Computed values

diamond cubic Si [Fd-3m], Te on Si's site next to interstitial Cl by r²SCAN => binding energy (positive if they attract) (Te_Si(0) + Cl_i(+1) → Te_Si–Cl_i(+1)) 0.92 eV
NaYP2O7 [#11] by r²SCAN => calculated band gap 5.7 eV
I41md NbAs(001) on Pm-3n Nb3Sn(100) by r2SCAN+rVV10 => shortest distance across 2.69 Å, contact potential 0.654 eV
C16H12F3NO4 [#2] by r2SCAN+rVV10 shifted to the HSE06 gap => calculated onset above band gap 0.15 eV, onset of direct absorption at 10 per μm 2.87 eV, direct absorption at 589 nm 0.00 per μm, efficiency of an ideal solar cell 0.5 μm thick by direct absorption 6.0 %
Fe5Al3 [#229] by PBEsol => density of states within about 0.2 eV of the Fermi level 0.945 states/eV per atom, spin polarisation near the Fermi level -43.84 %, largest spin moment on one atom 2.154 μB
Hf2Ti3Cu2 [R3m] by r²SCAN => mean Bader charge (Hf) 0.88 e, mean Bader charge (Ti) 0.38 e, mean Bader charge (Cu) -1.45 e
Sc3Cu2Zn [#164] by r²SCAN => resistivity times mean free path along worst axis 13.1 ×10⁻¹⁶ Ω m²
KAmPO4 [Pnma] by r²SCAN => volume 14 Å³ per atom
Ag4AlSn [#123] by r²SCAN => colour CIELAB (L*) 89, colour CIELAB (a*) -2, colour CIELAB (b*) 2, colour CIELAB (C*) 3
Y2ScPdGa3Ge2 [Amm2] by r²SCAN => mean interband ε2 from 800 to 2500 nm 27
ReAlGe [#129] by r²SCAN => calculated band gap 0.4 eV
EuPdP [#194] by r²SCAN => log moment slope with log volume 0.08, hydrostatic bulk modulus 84.8 GPa
ZnInAlTe4 [I-4] by r2SCAN+rVV10 => rms displacement along one axis at 298 K (Zn) 0.129 Å, rms displacement along one axis at 298 K (In) 0.120 Å, rms displacement along one axis at 298 K (Al) 0.120 Å, rms displacement along one axis at 298 K (Te) 0.116 Å
Cs2CdGe3Se8 [#19] by MS2 => lattice constant a 7.789 Å, lattice constant b 13.288 Å, lattice constant c 17.939 Å; vs lab value: a = 7.705, b = 12.682, c = 17.821 Å (293 K, diffraction, on the paper's own axes)
CaPtN [#131], +1.5% biaxial strain in the (110) plane by PET-MAD-S 1.6 (machine-learned potential) => energy relative to the unstrained cell 2.359 meV/atom, mean in-plane stress, positive in tension 1.406 GPa
Sc2NiPtSb2 [#6] by r²SCAN => electron density of states mass 1.0 m_e, effective density of conduction states at 300 K 2.6e+19 per cm³, distance to the next conduction band 0.27 eV, hole mass 0.41 m_e, hole density of states mass 0.84 m_e, effective density of valence states at 300 K 1.9e+19 per cm³
Sb2S2Te [R-3m], -1.5% biaxial strain in the (0001) plane by r2SCAN+D3(BJ) => calculated smallest direct gap 1.026 eV
MoIr [#65] by r²SCAN (remark: without LO-TO splitting) => highest zone-center phonon 223 cm⁻¹
L12 Ni3Ge [Pm-3m], Au substituting for Ni, 8.33% Au by r²SCAN => lattice constant a 3.589 Å, mean distance from the doped site to its 12 nearest neighbours 2.607 Å, change in volume per atom 4.846 %
Fe2Co8Ni [#12] by r²SCAN => magnetic moment 1.9 μB per atom
HfGeS4 [Cmc21], at 600 K by r2SCAN+rVV10 => lattice thermal conductivity (a) 11 W/(m K), lattice thermal conductivity (b) 0.82 W/(m K), lattice thermal conductivity (c) 2.5 W/(m K)
HfZrNiCu [#38] by r²SCAN => calculated band gap with spin-orbit coupling 0.00 eV
Li2B2O4(OH)4 [P21/c] by r2SCAN and r2SCAN+rVV10 => static dielectric constant 4
AuF [#62], at 600 K by r2SCAN+rVV10 => cubic forces at classical thermal displacements percent of harmonic 26, four phonon percent of heat carrying phonons scattering 27, tunnelling percent of conductivity 5